MoPtCo₆ [P4/mmm] / PBEsol+DMFT / electronic specific heat coefficient 64.336 mJ/(mol K²)
SrIrGe₂ [Cmcm] / r²SCAN / E_above_hull 10 meV/atom / E_coh per atom 4.82 eV atom⁻¹ / DOS at the Fermi level 0.43 per eV per atom / bare linear specific-heat coefficient γ_b 4.08 mJ/(mol K²) / D_calc 8.29 g/cm3 / formation energy with SOC -0.647 eV atom⁻¹
Fe₂NiPt₃ [Cmmm] / r²SCAN / E_above_hull 8 meV/atom / E_coh per atom 5.48 eV atom⁻¹ / DOS at the Fermi level 0.73 per eV per atom / bare linear specific-heat coefficient γ_b 10.32 mJ/(mol K²) / D_calc 15.29 g/cm3 / formation energy with SOC -0.296 eV atom⁻¹
Mg₂ZnSn₂ [Ibam] / r²SCAN / E_above_hull 135 meV/atom / E_coh per atom 2.31 eV atom⁻¹ / DOS at the Fermi level 0.36 per eV per atom / bare linear specific-heat coefficient γ_b 4.20 mJ/(mol K²) / D_calc 5.10 g/cm3 / formation energy with SOC -0.032 eV atom⁻¹
amorphous Ge–Si–Te–Se (6 at.% Ge, 10 at.% Si, 49 at.% Te and 35 at.% Se) / r2SCAN+rVV10 (remark: a learned potential made the glass; the alloy has partly unmixed) / vibrational entropy S_vib at 300 K 5.38 k_B per atom / ZPVE 25.4 meV/atom
Zr–Hf–P glass (53 at.% Zr, 34 at.% Hf and 13 at.% P) / r²SCAN (remark: a learned potential made the glass; some cells are partly ordered) / DOS at the Fermi level 0.96 per eV per atom / unrenormalized Sommerfeld coefficient γ 2.8 ×10⁻⁴ k_B/K per atom
HfAgAu₆ [C2/m] / r²SCAN / E_above_hull 26 meV/atom / E_coh per atom 3.99 eV atom⁻¹ / DOS at the Fermi level 0.36 per eV per atom / bare linear specific-heat coefficient γ_b 6.80 mJ/(mol K²) / D_calc 17.17 g/cm3 / formation energy with SOC -0.280 eV atom⁻¹
gadolinium hafnate (Gd2Hf2O7) [Fd3̄m] / r²SCAN / C_V at 50 K 51 J/(mol K) / C_V at 100 K 108 J/(mol K) / C_V at 200 K 182 J/(mol K) / C_V at 298 K 220 J/(mol K) / C_V at 600 K 257 J/(mol K) / C_V at 1000 K 268 J/(mol K) [experiment: heat capacity 224.2 J/(mol K) (298.15 K, adiabatic calorimetry)]